Computed values

At the DFT-PBEsol level, calcite CaCO3 [R-3c] (at 5 GPa) shows a mean electron mass of 1.93 electron masses. According to DFT-PBE, NaCl-type LiI (-1.5% biaxial strain in the (001) plane) (remark: doubtful: the result may owe much to the strain of another method's geometry) has a mean electron mass of 0.56 electron masses. According to DFT-r2SCAN, rhombohedral ZnIn2S4 has a mean electron mass of 0.18 electron masses. According to DFT-PBEsol, 3C-SiC (+1% biaxial strain in the (001) plane) (remark: doubtful: the result may have an error that comes from the set-up or the analysis) has a mean electron mass of 0.30 electron masses. Measurements on unstrained SiC (zincblende, F-43m) find an electron mass of 0.31 m_e. According to PBE+SOC, BeTe [F-43m] (+0.5% uniaxial strain along [111]) has a mean electron mass of 0.36 electron masses. At the DFT-PBEsol level, hexagonal CdSe (-3% biaxial strain in the (0001) plane, other dimensions held) shows a mean electron mass of 0.06 electron masses. As measured, unstrained CdSe (P63mc) has an electron mass of 0.13 m_e (mean value). At the PW91 level, wurtzite CdS [P6_3mc] shows a mean electron mass of 0.13 electron masses. In the lab, it shows an electron mass of 0.21 m_e (average weighted mass). At the PBEsol+D3 level, ordered Ca0.5Sr0.5O2 [I422] shows a mean electron mass of 0.74 electron masses. At the DFT-PBE level, HfSiC2 [P3m1] (+3% uniaxial strain along [1-100]) shows a mean electron mass of 0.34 electron masses. According to r²SCAN+rVV10, SnS2 [R-3m] has a mean electron mass of 0.54 electron masses. According to TPSS, rutile SnO2 [P4_2/mnm] (-0.75% biaxial strain in the (001) plane) has a mean electron mass of 0.18 electron masses. Experiment gives unstrained SnO2 (P42/mnm) an electron mass of 0.3 m_e (density-of-states). At the r²SCAN+D3(BJ) level, AlB2N3 [Cmc2_1] shows a mean electron mass of 0.45 electron masses. According to DFT-PBE, GaB2N2P [I-4m2] (on the lattice of AlB2N2P) has a mean electron mass of 0.41 electron masses. According to PW91, Bi2O2Se [I4/mmm] has a mean electron mass of 0.17 electron masses. Experimentally, it has an electron mass of 0.17 m_e (tetragonal anti-ThCr2Si2 type, single crystal, in the basal plane, Shubnikov-de Haas). According to DFT-PBEsol, thortveitite-type In2Si2O7 has a mean electron mass of 0.35 electron masses. According to DFT-r2SCAN, Tl3BO3 [P63/m] has a mean electron mass of 0.39 electron masses. At the r²SCAN+rVV10 level, CsCaI3 [Cmcm] shows a mean electron mass of 0.65 electron masses. At the r²SCAN+rVV10 level, Hg2InSe3I [P1] shows a mean electron mass of 0.14 electron masses. At the GLLB-SC level, AgBiS2 [R-3m] shows a mean electron mass of 0.30 electron masses. At the DFT (LDA) level, CdHfCl6 [R3] shows a mean electron mass of 1.21 electron masses. According to PBE+U, BaSrZrTiO6 [F-43m] has a mean electron mass of 0.62 electron masses. According to r²SCAN+rVV10, BaPb4S5 [I4/m] has a mean electron mass of 0.33 electron masses. At the GLLB-SC level, famatinite-type Ga0.75Al0.25As shows a mean electron mass of 0.07 electron masses. At the r²SCAN+D3(BJ) level, KLiTe [P4/nmm] shows a mean electron mass of 0.27 electron masses. According to DFT-PBE, ZnSiN2 [R-3m] has a mean electron mass of 0.43 electron masses. According to vdW-DF-C09, ordered Sn0.75Si0.25O2 [P2/m] (at 10 GPa) has a mean electron mass of 0.24 electron masses. According to DFT (LDA), oldhamite (CaS) (at 3 GPa) has a mean electron mass of 0.35 electron masses. At the DFT (LDA) level, antifluorite Na2Se (at 2 GPa) shows a mean electron mass of 0.22 electron masses. According to DFT-PBEsol, KAs4O6I [P6/mmm] has a mean electron mass of 0.37 electron masses. According to TPSS, GaYN2 [P-4m2] has a mean electron mass of 0.20 electron masses. According to DFT-PBEsol, ordered PbTi0.5Hf0.5O3 [Amm2] (remark: doubtful) has a mean electron mass of 1.00 electron masses. According to r²SCAN+rVV10, MnBr3 [P31] has a mean electron mass of 3.72 electron masses.